DFT results

When La2Ir3PdGe4 (P-4m2) is calculated with r²SCAN, the imaginary part of the interband dielectric function at 0.5 eV is 47, the imaginary part of the interband dielectric function at 0.75 eV is 45, the imaginary part of the interband dielectric function at 1 eV is 47, the imaginary part of the interband dielectric function at 1.25 eV is 35, the imaginary part of the interband dielectric function at 1.5 eV is 22 and the imaginary part of the interband dielectric function at 2 eV is 12.
When the (010) surface plane of FeCo5Al6 (Cmmm) (top layer Co2Al2, then FeCoAl2) is calculated with r²SCAN, the E_vac − EF is 5.0 eV.
When K5O2Br (Cmcm) is calculated with r2SCAN+rVV10, the principal EFG component Vzz at the O site is 1.23 ×10²¹ V/m², the η of the EFG at O is 0.73, the O quadrupolar coupling constant CQ (absolute value) is 0.763 MHz, the highest pure quadrupole resonance frequency of oxygen is 0.211 MHz, the principal EFG component Vzz at the Br site is 0.29 ×10²¹ V/m² and the η of the EFG at Br is 0.47.
When the (100) surface plane of Co2Zn2Ga (P4/mbm) (film thickness 8.8 Å) is calculated with PET-OMat-S (machine-learned potential), the E_surf is 1.6 J m⁻².
We ran r2SCAN+rVV10 with HSE06 band edges on orthorhombic Bi2O2S (110) covered by AlB2-type YSi2 (10-10), lattice match 3 (remark: this method failed a lab check: a barrier's change between two metals on one substrate) and found that its n-type Schottky barrier height is -0.481 eV and its p-type Schottky barrier height is 1.82 eV.
When a missing oxygen atom (VO) in Ba3Al(BO3)3 (R-3) (18f site at (0.04, 0.14, 0.38)) is calculated with r2SCAN with HSE06 band edges, the no. of unpaired e⁻ (charge +2) is 0.00, the no. of unpaired e⁻ (charge 0) is 0.00, the no. of unpaired e⁻ (charge -1) is 1 and the no. of unpaired e⁻ (charge -2) is 0.00.
When Cs3Rb2NaCl6 (C2/m) is calculated with r2SCAN+rVV10, the ⟨q_Bader⟩(Cs) is 0.85 e, the ⟨q_Bader⟩(Rb) is 0.85 e, the ⟨q_Bader⟩(Na) is 0.90 e and the ⟨q_Bader⟩(Cl) is -0.86 e.
We ran r²SCAN on ZrSi64 (P-43m) and found that its shear modulus G is 58.6 GPa, its elastic modulus is 146 GPa, its Poisson coefficient is 0.25, its crystallographic density Dx is 2.40 g/cm³, its B is 96.2 GPa and its universal anisotropy index (5G_V/GR + KV/KR − 6) is 0.20.
When electrons in α-Al2O3 (R-3c) is calculated with r2SCAN with spin–orbit coupling, the S (300 K, doping 1e+18 cm⁻³) is -374 μV/K, the S (300 K, doping 1e+19 cm⁻³) is -186 μV/K and the S (300 K, doping 1e+20 cm⁻³) is -55 μV/K.
We ran r2SCAN+rVV10 on InSnSb (P3m1) and found that its CIELAB lightness L* is 91, its a* is 0.00, its CIELAB yellow-blue coordinate b* is -2 and its metric chroma C*ab is 2.
When SrAgAu2Ge (Imm2) is calculated with r²SCAN, the imaginary part of the interband dielectric function at 3 eV is 7.6 and the imaginary part of the interband dielectric function at 5 eV is 4.2.
When Cu2Mg(PO4)2 (P1) is calculated with r²SCAN, the calculated minimum vertical gap between the valence and conduction bands is 1.38 eV.
When Ti2Co2Sn (R-3m) is calculated with r2SCAN with spin–orbit coupling, the magnetocrystalline anisotropy constant is 0.44 MJ/m³, the magnetic anisotropy energy (MAE) is 0.10 meV per magnetic atom and the spin part of the magnetisation is 0.18 T.
We ran r²SCAN on Sc3SnO (Pm-3m) (remark: has imaginary modes; without LO-TO splitting) and found that its ω_max(Γ) is 435 1/cm.
We ran r²SCAN on La2Ni4AlGe3 (P-4m2) and found that its intraband plasma frequency is 3.85 eV, its root-mean-square Fermi velocity is 3.70 ×10⁵ m/s, its bulk resistivity × electron mean free path is 13.4 ×10⁻¹⁶ Ω m², its smallest principal plasma frequency is 2.49 eV, its maximum plasma frequency is 4.37 eV and its ρλ product along the best axis is 10.4 ×10⁻¹⁶ Ω m².
We ran r2SCAN+U on ZnNiCrO(PO4)2 (Pnma) and found that its Zn 3d orbital occupancy per atom is 10, its VBM-referenced center of mass of the occupied Zn 3d partial DOS is -5.53 eV, its Ni 3d orbital occupancy per atom is 8.2, its VBM-referenced center of mass of the occupied Ni 3d partial DOS is -2.65 eV, its Cr 3d orbital occupancy per atom is 4.0 and its VBM-referenced center of mass of the occupied Cr 3d partial DOS is -3.26 eV.
When TlGaCl6 (P2_12_12) is calculated with r2SCAN+rVV10, the formation energy per atom is -1.1 eV/atom.
Experiment gives unstrained Au (Fm-3m) a band gap of 0 eV (a metal, no gap). We ran HSE06 on gold (Au) (Fm-3m) (under biaxial strain of +3% in the (111) plane) and found that its calculated band-gap energy is 0.0 eV.
We ran HSE06 on SrZrCu2 (P4/mmm) and found that its lowest zone-centre optic mode frequency (negative when imaginary) is 69.08 1/cm.
When V3Fe2Pt3 (Immm) is calculated with r²SCAN, the net spin moment is 0.5 μB per atom.
We ran r2SCAN+rVV10 on CsHgAsSe3 (P2_1/c) and found that its As quadrupolar coupling constant CQ (absolute value) is 120 MHz and its highest pure quadrupole resonance frequency of arsenic is 60.0 MHz.
We ran HSEsol on HfNi5 (Cmmm) and found that its average DOS within approximately ±0.2 eV of the Fermi level is 0.391 states/eV per atom.
We ran r²SCAN on Fr2SeF6 (P-3m1) and found that its me* in the ab plane is 1.3 m_0 and its electron effective mass along [001] is 5.9 m_0.
We ran r2SCAN+rVV10 on amorphous Sn64Ga27Zn9 oxide (remark: a learned potential made the glass) and found that its electronic dielectric constant is 4.14 and its static dielectric constant is 15.1.
When PbZn(SeO4)2 (R-3) is calculated with HSE06, the calculated minimum vertical gap between the valence and conduction bands is 5.33 eV, the calculated electronic band gap Eg with SOC included is 4.82 eV and the calculated spin-orbit-corrected direct band-gap energy is 5.02 eV.
When MoWF10 (P-1) is calculated with rVV10, the bulk modulus is 19 GPa.
When substitutional magnesium on the yttrium site (MgY) in Y2ScN3 (P-3m1) (in the growth limit that most favours this defect) is calculated with r2SCAN with HSE06 band edges, the charge-state 0 formation energy (EF at the VB maximum) is 1.72 eV and the charge-state -1 formation energy (EF at the VB maximum) is 1.72 eV.
When Dy2O2(CN2) (P-3m1) (temp. 300 K) is calculated with r²SCAN, the Λ_median of heat-carrying phonons is 30 nm, the v_median of heat-carrying phonons is 2.7 km s⁻¹ and the median τph (heat carriers) is 11 ps.
We ran r²SCAN on Ba2CaB6O12 (R-3c) and found that its largest ωLO among the polar modes is 1521 1/cm.
We ran r2SCAN+rVV10 on C8H9I3O2Te (P-1) and found that its mean Bader basin volume V_Bader of C is 10.1 Å³, its mean Bader basin volume V_Bader of H is 6.8 Å³, its mean Bader basin volume V_Bader of O is 14.3 Å³, its mean Bader basin volume V_Bader of Te is 28.8 Å³ and its mean Bader basin volume V_Bader of I is 47.1 Å³.
We ran r²SCAN on RhZn15 (P-6m2) and found that its real relative permittivity (n² − k²) at 633 nm is -8.1 and its dielectric loss factor ε″ at 633 nm wavelength is 31.
We ran r2SCAN+rVV10 on Cs2Pd2ThTe4 (C2/m) and found that its N(EF) is 0.39 per eV per atom.